Within PBEsol, CoAg3Cu4 (P2/m) is found to have an a-axis length of 4.599 angstrom, a cell length b of 2.664 angstrom, a cell parameter along the c axis of 8.862 angstrom, a volumetric mass density of 9.932 g cm⁻³, a nearest-neighbor distance averaged over all atoms of 2.609 angstrom and a β (conventional cell) of 101.3 °. Within r2SCAN, titanite-type CaAlTaO5 is found to have an a-axis length of 6.728 angstrom, a cell length b of 8.955 angstrom and a cell parameter along the c axis of 7.376 angstrom. In the lab, it shows a = 6.676, b = 8.955, c = 7.349 Å (powder X-ray diffraction, on the paper's own axes). Within r2SCAN, MoCo3Al2 (P4/mmm) is found to have an a-axis length of 2.736 angstrom and a cell parameter along the c axis of 9.375 angstrom. Within r2SCAN, Pb2SSe (C2/m) is found to have an a-axis length of 14.25 angstrom, a cell length b of 4.296 angstrom, a cell parameter along the c axis of 7.438 angstrom, a volumetric mass density of 7.781 g cm⁻³, a nearest-neighbor distance averaged over all atoms of 3.017 angstrom and a β (conventional cell) of 99.98 °. BiCuOSe (bismuth copper selenium oxide) (P4/nmm) was studied in vdW-DF2, where its a-axis length equals 4.066 angstrom and its cell parameter along the c axis equals 9.562 angstrom. Experiment gives it a = 3.926, c = 8.925 Å (tetragonal layered, XRD refinement). Within r2SCAN, Cr3AgSe8 (C2/m) (no spin) is found to have an a-axis length of 10.54 angstrom, a cell length b of 7.017 angstrom, a cell parameter along the c axis of 7.674 angstrom, a volumetric mass density of 5.240 g cm⁻³ and a nearest-neighbor distance averaged over all atoms of 2.265 angstrom. CO2 (carbon dioxide) (P42/mnm) was studied in r²SCAN+rVV10 (remark: doubtful), where its a-axis length equals 4.194 angstrom. LaTi2B2 (I4/mmm) was studied in r2SCAN, where its a-axis length equals 3.935 angstrom, its cell parameter along the c axis equals 11.12 angstrom, its volumetric mass density equals 4.944 g cm⁻³ and its nearest-neighbor distance averaged over all atoms equals 2.473 angstrom.